AuGaS2 (Cc), Au self-interstitial, in the growth limit that most favours this defect | r²SCAN with HSE06 band edges | energy of formation for net charge +1 with the electron chemical potential at the VBM: 0.64 eV | energy of formation for net charge 0 with the electron chemical potential at the VBM: 2.42 eV | energy of formation for net charge -1 with the electron chemical potential at the VBM: 3.57 eV | energy of formation for net charge -2 with the electron chemical potential at the VBM: 5.97 eV | energy of formation for net charge -3 with the electron chemical potential at the VBM: 7.89 eV
VOTe (Pmmn) | r²SCAN+rVV10 (remark: metallic, and in good metals electrons carry most of the heat) | bulk/shear modulus ratio: 1.90 | longitudinal sound velocity v_L: 3.86 km/s | transverse elastic wave velocity v_t: 2.15 km/s | v_m: 2.39 km/s | T_D: 274 K | theoretical minimum κ_L: 0.67 W/(m·K)
Mg2Au3Ga2 (C2/m) | r2SCAN | ε″ (interband, 3 eV): 15 | ε″ (interband, 5 eV): 4.0
Ti6VIr5 (Cmmm) | r2SCAN | V_zz(V): 1.67 ×10²¹ V/m² | η of the EFG at V: 0.02 | size of the V NMR quadrupolar coupling C_Q: 2.10 MHz | highest V NQR frequency: 0.449 MHz
CaLa2IrO6 (P2_1/c) | r2SCAN | hole mass along the b-axis: 2.9 m₀ | hole effective mass m_h* at 8° to the [10−1] axis: 5.3 m₀ | hole effective mass m_h* at 27° to the [101] axis: 13 m₀
RbAgNpSe3 (Cmcm) | HSE06 | calculated band gap E_g: 1.65 eV
Ca2CuO3 (Immm), +1.5% [001] uniaxial strain | r2SCAN | cell length a: 3.239 angstrom | cell length b: 3.761 angstrom | length of lattice vector c: 12.28 angstrom | ρ: 4.255 g/cc | ⟨d_NN⟩: 2.063 angstrom | shortest bond length from O to its first coordination sphere: 1.881 angstrom [experiment: Ca2CuO3 (Immm): a = 3.259, b = 3.779, c = 12.239 Å (diffraction, on the paper's own axes); unstrained Ca2CuO3 (Immm): density = 4.21 g/cm³ (single crystal, X-ray density)]
Sc2PdGa8 (P4/mmm) | r2SCAN | 450 nm reflectance: 64 % | 550 nm reflectance: 65 % | 633 nm reflectance: 63 % | 650 nm reflectance: 62 %
Zr2RhPt (Amm2) | r2SCAN | N(E_F) with SOC: 0.70 per eV per atom | atomisation energy per atom including spin-orbit effects: 6.42 eV/atom
alpha-quartz SiO2, Mg–P defect pair (Mg_Si–P_Si) | HSE06 | binding energy of the complex for Fermi level in the middle of the gap (positive if bound): 2.74 eV
Ba3ZnMo2O9 (C2) | r²SCAN+U | bulk/shear modulus ratio: 2.12 | longitudinal sound velocity v_L: 5.82 km/s | transverse elastic wave velocity v_t: 3.13 km/s | v_m: 3.50 km/s | T_D: 437 K | theoretical minimum κ_L: 1.2 W/(m·K)
Mo3B2(100)/MnO(100) | r²SCAN+rVV10 (remark: this method failed a lab check: work of separation) | interface separation energy: 2.97 J/m²